According to vdW-DF-cx, Sn₄As₂Te (No. 166) has a magnetization M of 0.00 μ_B/atom. According to r2SCAN+rVV10, the (100) surface plane of CsZn₂AlS₄ (No. 46) has a surface IP of 4.04 eV. At the EAM (force field) level, cubic Laves phase ZrW₂ shows a wavenumber of the lowest-lying optical phonon at the Brillouin zone centre (negative if imaginary) of 87.38 cm-1. At the r2SCAN+U level, pyrochlore Mn₂In₂O₇ shows a crystal density of 6.50 g/cc and a ΔE vs. competing phases of -26 meV per atom. At the HSE06 level, W₃TeSe₂S₃ (No. 4) shows a theoretical minimum direct band gap of 1.73 eV. According to r2SCAN, ThFe₂B₂ (No. 139) has a crystal density of 9.32 g/cc, an E_coh of 5.81 eV per atom and a Fermi-level density of states of 0.463 per eV per atom. Experiment gives LaScO3 (perovskite, Pnma) a density of 5.786 g/cm³ (from unit-cell volume). According to r2SCAN, cubic perovskite LaScO3 (Pm-3m) has a crystal density of 5.80 g/cc, a ΔE vs. competing phases of 186 meV per atom and an E_coh of 6.94 eV per atom. At the r2SCAN+U level, MnReCl₆ (No. 162) shows a theoretical energy band gap of 1.89 eV. According to r2SCAN, from the Fermi surface, TiTc2 (I4/mmm) has a mean intraband plasma frequency of 5.64 eV. According to HSE06, RbAlC (C2/m) has a theoretical energy band gap of 1.33 eV. In the lab, unstrained Cs2SnCl6 (Fm-3m) shows a volume of 30.77 Å³/atom (diffraction). At the PBEsol level, vacancy-ordered double perovskite cesium hexachlorostannate (-1% biaxial strain in the (001) plane) shows a volume of 30.4 Å³/atom. According to PET-MAD-S 1.6 (machine-learned potential), ordered Sc₀.₅In₀.₅N (No. 115) (remark: without LO-TO splitting) has an ω_max(Γ) of 585 cm-1. According to r2SCAN, Cu₄Rh₅O₁₀ (No. 12) has a magnetization M of 0.05 μ_B/atom. In the lab, GaSb (F-43m) shows a bulk modulus of 57 GPa (zincblende). According to rev-vdW-DF2, gallium antimonide has a bulk modulus K of 45 GPa. According to LDA, L21 HfPd₂Al (at 16 GPa) has a wavenumber of the lowest-lying optical phonon at the Brillouin zone centre (negative if imaginary) of 108.8 cm-1. According to r2SCAN, Ba₂La₂Rh₇ (No. 164) has a crystal density of 8.69 g/cc, an E_coh of 4.96 eV per atom and a Fermi-level density of states of 0.83 per eV per atom.